DFT results

Compound & Space group & Case & experiment & Theory & V/N [Å³/atom] \\
\hline
LiLuO₂ & I4₁/amd & under biaxial strain of +1.5% in the (110) plane & - & r2SCAN meta-GGA & 12 \\
H₆LiMn₃O₂₄Se₈ & R-3 & - & volume 12.62 Å³/atom (293 K, diffraction) & r2SCAN+U & 13 \\
Cu₁₆Hg₈PoSi₇Te₃₂ & P-42m & - & - & r2SCAN meta-GGA & 28 \\
BeB2C2 & Pmmn & - & - & HSEsol & 8 \\
Au₃NpPd₂ & Imm2 & - & - & r2SCAN meta-GGA & 19 \\
RuScSi & P-62m & - & - & r2SCAN meta-GGA & 15 \\
Al₅As₅GaP & P3m1 & under biaxial strain of -2.4% in the (0001) plane & - & PET-OMAD-S (machine-learned potential) & 22 \\
Sc2Pd & P-62m & - & - & r2SCAN meta-GGA & 21 \\
Gd₃InO & Pm-3m & - & - & GGA-PBEsol & 22 \\
PbCd2SnSe4 & Pmmm & - & - & DFT-LDA & 24 \\
rock salt rubidium bromide & - & - & volume 40.65 Å³/atom (diffraction) & B3LYP & 44 \\
B₂La₃Ni₁₃ & P6/mmm & - & - & r2SCAN meta-GGA & 13 \\
Ga2Al2P3Sb & R3m & - & - & PET-MAD-S 1.6 (machine-learned potential) & 22 \\
Ba₃Nb₂O₉Sn & P-3m1 & under biaxial strain of -1% in the (10-10) plane & - & r2SCAN meta-GGA & 14 \\
AlAu₁₄Cu & Amm2 & - & - & r2SCAN meta-GGA & 17 \\
LiCu2F6 & P321 & - & - & SevenNet-0 (machine-learned potential) & 11 \\